First-principles data

formula	symmetry	expt.	theory	remark	result
tetragonal LaZnAl	#129	-	optB88-vdW	-	volume 23.3 Å³ per atom
LaPdBr	P-3m1	-	r²SCAN+rVV10 shifted to the HSE06 gap	-	refractive index at long wavelengths 3.74; electronic permittivity 14.0; refractive index at 589 nm 1.93; birefringence at long wavelengths 0.972; birefringence at 589 nm 0.351; onset of direct absorption at 1 per μm 1.10 eV
tetragonal Ca₂Ni₃RhSn₄	#115	-	r2SCAN	-	magnetisation 0.024 T; spin polarisation at Fermi level 9 %
orthorhombic Zr₃AlN	#63	-	r2SCAN	-	compliances at 0 K (S11) 4.66 1/TPa; compliances at 0 K (S22) 5.81 1/TPa; compliances at 0 K (S33) 4.70 1/TPa; compliances at 0 K (S12) -1.62 1/TPa; compliances at 0 K (S13) -1.05 1/TPa; compliances at 0 K (S23) -1.40 1/TPa
orthorhombic La₈In₃Sn	#59	-	r2SCAN	-	states at the Fermi level 0.74 per eV per atom
monoclinic La₂YHfAs₄	#10	-	r²SCAN+rVV10	-	states at the Fermi level per eV per atom of its element (La 5d) 0.32; states at the Fermi level per eV per atom of its element (La 4f) 0.065; states at the Fermi level per eV per atom of its element (Y 4d) 0.24; states at the Fermi level per eV per atom of its element (Hf 5d) 0.48; states at the Fermi level per eV per atom of its element (As 4s) 0.002; states at the Fermi level per eV per atom of its element (As 4p) 0.076
tetragonal WNi₉Al₂	#123	-	r2SCAN	metallic, and in good metals electrons carry most of the heat	bulk over shear modulus 2.03; longitudinal sound speed 6.22 km/s; transverse sound speed 3.39 km/s; mean sound speed 3.78 km/s; Debye temperature 504 K; minimum lattice thermal conductivity 1.4 W/(m K)
defect chalcopyrite manganese thiogallate	-	MnGa2S4 (α, C2/c): density = 3.6 g/cm³ (X-ray density)	r2SCAN	-	energy above hull 0.0 meV/atom; cohesive energy 3.88 eV/atom; density 3.50 g/cm³
orthorhombic CsRb₂KI₄	#65	-	EV93	-	mean electronic relative permittivity 2.643; long-wavelength refractive index (mean over directions) 1.626
gamma-CaCl₂·4H₂O	-	volume = 13.04 Å³/atom (diffraction)	r²SCAN+rVV10	-	volume 12.1 Å³ per atom
rhombohedral Cu₄GeP₁₀	#160	-	r²SCAN + spin-orbit coupling	-	valence spin splitting 0.00 meV; conduction spin splitting 0.00 meV; conduction spin splitting coefficient α 0.06 eV Å
hexagonal potassium nonahydridorhenate	#189	-	r2SCAN	-	mean electron effective mass 3.90 electron masses